Calculations on K2Ba4AuBi3 (I4/mmm) with HSE06 yield a calculated minimum direct band gap of 1.10 eV and a volumetric mass density of 5.36 g/cc. Calculations on KCaF3 (Pnma) with HSE06 yield a calculated band-gap energy of 9.1 eV. Measurements on KCaF3 (Pnma) find a band gap of 10.86 eV. Calculations on Li2CaNi9 (R-3m) with r2SCAN yield a largest atomic magnetic moment of 0.68 μ_B, a J_s of 0.36 T, an abs(P(E_F)) of 66 % and an energy by which FM order is favored over the best competing order of 18 meV per magnetic atom. With r2SCAN, we obtain for Si: silicon with 2 Si and 1 Sn added, structure cb4231 a total energy change from the initial state of -3.01 eV. Calculations on NaCa3SnSb (Pmn21) (gap: G0W0, wavelength: 700, thickness: 500) with an independent-particle absorption spectrum (r2SCAN, shifted to G0W0's gap) yield a calculated absorption onset offset E_onset − E_g of 0.05 eV, a RI at 700 nm of 3.94 and a birefringence at a wavelength of 700 nm of 0.463. Calculations on Dy2Pt4Ga3 (Cmce) with r2SCAN yield a volumetric mass density of 13.69 g/cc, a formation energy ΔE_cp relative to the most competing phases of -16 meV/atom and a density of states at the Fermi level of 0.44 per eV per atom. Calculations on ZnBe2N2 (I4/mmm) (temperature: 300) with Boltzmann equation in r2SCAN yield an orientation-averaged phonon thermal conductivity at 300 K from r²SCAN Boltzmann transport calculations of 65.06 W/m·K. Calculations on C6H4NBr2Cl (Pnma) with r2SCAN+D4 yield a volume per atom of 14 Å3/atom. Measurements on it find a volume of 14.87 Å³/atom (293 K, diffraction). With r2SCAN+U, at the ground state's structure, we obtain for SrAlH4Cl (P3m1) a Eu²⁺ 5d level depth below the CBM (est.) of 0.55 eV. Calculations on hexagonal close-packed Ag (+0.5% (0001) biaxial strain) with PET-MAD-S 1.6 (machine-learned potential) yield a volume per atom of 18 Å3/atom. Experimentally, unstrained Ag (P63/mmc) has a volume of 17.81 Å³/atom (diffraction). Calculations on NHS2O4F2 (P21) with r2SCAN+D4 yield a volumetric mass density of 2.33 g/cc and a formation energy ΔE_cp relative to the most competing phases of 75 meV/atom. Calculations on Ce3Ni7Al13Ge6 (R3m) with r2SCAN (remark: the magnetic order is undecided) yield a largest atomic magnetic moment of 1.00 μ_B, a J_s of 0.08 T and an abs(P(E_F)) of 18 %.